Simulation summary

hexagonal TlBi (P6_3/mmc, hexagonal) by r2SCAN+rVV10 → magnetization M 0.00 μB per atom
YCl3 (P63/mmc) by r2SCAN+D4 → magnetization M 0.00 μB per atom
Zr3Sn (Cmcm), on the lattice of Ti3Sn by HSE06 → lowest ω_opt(Γ) (< 0 if imaginary) 107.8 cm-1
RbGa2Bi2 (I4/mmm) by r2SCAN+rVV10 → ρ × λ (worst axis) 810 ×10⁻¹⁶ Ω m²
C9H4Ag2N2O3 (C2/c) by r2SCAN+rVV10 → mean atoms-in-molecules (AIM) charge on Ag 0.60 e, mean atoms-in-molecules (AIM) charge on C 0.06 e, mean atoms-in-molecules (AIM) charge on O -0.57 e, mean atoms-in-molecules (AIM) charge on N -0.22 e
Ba2CoF6 (P-1) by HSE06 → largest sphere-integrated Co moment magnitude 2.60 μ_B
Mg6TiO8 (Fm-3m) by SevenNet-l3i5 (machine-learned potential) → average volume per atom 10.3 A^3/atom
SnO2, O migration by the vacancy mechanism, rutile, charge +2 by HSE06 (remark: not checked against measurements) → barrier height for a single migration step of 2.92 Å (second-shortest distance) 1.40 eV
monoclinic Y4O4IBr3 (Cm, monoclinic) by MACE-MPA-0+D3(BJ) (machine-learned potential) → Voigt–Reuss–Hill shear modulus 18.86 GPa, Young's modulus (Voigt–Reuss–Hill average) 47.32 GPa, highest zone-center phonon frequency of the computed cell 484.6 cm-1, YOBr–YOI mixing energy (R-3m endmembers as reference) -0.109 meV atom⁻¹, ν_VRH 0.255
6H-SiC(0001) covered by ScRu by r2SCAN with HSE06 band edges (remark: this method failed its lab check) → φBn 0.93 eV, φBp 1.98 eV
tetragonal Ti4TaIr5 (P4/mmm, tetragonal) by r²SCAN → rigidity modulus 97.3 GPa, modulus of elasticity 259 GPa, Poisson coefficient 0.33, density 14.7 g/cm³, bulk modulus 256 GPa, Ranganathan–Ostoja-Starzewski anisotropy index 0.36
hexagonal V3AlC2 (P6_3/mmc, hexagonal) by isotropic Eliashberg theory in r2SCAN → superconducting transition temperature from isotropic Eliashberg theory 0.0 K
tetragonal Au5Zn4Sn (P4/mmm, tetragonal), 119Sn nuclear gamma resonance (NGR) spectrum by r²SCAN → δ(Sn) relative to CaSnO3 or SnO2 2.82 mm/s, quadrupole splitting (QS) at the Sn site -0.14 mm/s, tin electric field gradient (Vzz) 1.66 ×10²¹ V/m², electric field gradient asymmetry η at the tin nucleus 0.00
tetragonal GdCuGa3(100) slab (I4mm, tetragonal), 8.2 Å thick film by PET-OMat-S (machine-learned potential) → surface formation energy 1.04 J m⁻²
triclinic hafnium titanate (P-1, triclinic) by r²SCAN → hafnium electric field gradient (Vzz) -17.6 ×10²¹ V/m², electric field gradient asymmetry η at the hafnium nucleus 0.91, size of the Hf NMR quadrupolar coupling CQ 1436 MHz, highest zero-field quadrupole resonance frequency of the Hf nuclei 280 MHz, titanium electric field gradient (Vzz) -4.90 ×10²¹ V/m², electric field gradient asymmetry η at the titanium nucleus 0.33
monoclinic Nd3Tb(PO4)4 (Cm, monoclinic) by r²SCAN → energy above the hull (EAH) 19 meV atom⁻¹, density 5.23 g/cm³
tetragonal Hg10TiGe4Te20(120) slab (I-4, tetragonal) by r2SCAN+rVV10 (remark: perhaps lowered by a distortion) → surface formation energy 0.42 J m⁻²
SnTe (Pnma), at 2 GPa by r2SCAN+rVV10 → average volume per atom 30.1 A^3/atom; vs observed: SnTe (Fm-3m) at ambient pressure: volume 31.45 Å³/atom (diffraction)
monoclinic LaCrF7 (P2_1/c, monoclinic) by HSE06 → computed direct gap Eg^dir 3.16 eV
monoclinic Co2Ir2Ni (Cm, monoclinic) by HSE06 → electronic density of states near the Fermi level (within about 0.4 eV) 0.411 states/eV per atom, spin polarisation in the vicinity of the Fermi level -11.04 %, maximum local spin moment 2.317 μ_B, Ir4Ni–Co4Ni mixing energy (I4/m endmembers as reference) -54.71 meV atom⁻¹
C10H8N4S (P3221) by HSE06 → computed direct gap Eg^dir 4.86 eV, computed band-gap energy (incl. SOC) 4.85 eV
monoclinic Rh6Pt (C2/m, monoclinic) by r²SCAN → heat of formation -0.01 eV atom⁻¹
tetragonal PdCuSn4 (I4/mcm, tetragonal) by r²SCAN → density of states at the Fermi energy including spin-orbit interaction 0.36 per eV per atom
GaN channel with an a-Al0.8Si0.2O0.36N0.83 dielectric by r2SCAN with hybrid band edges (remark: a learned potential made the glass) → valence band offset (hole barrier) -0.397 eV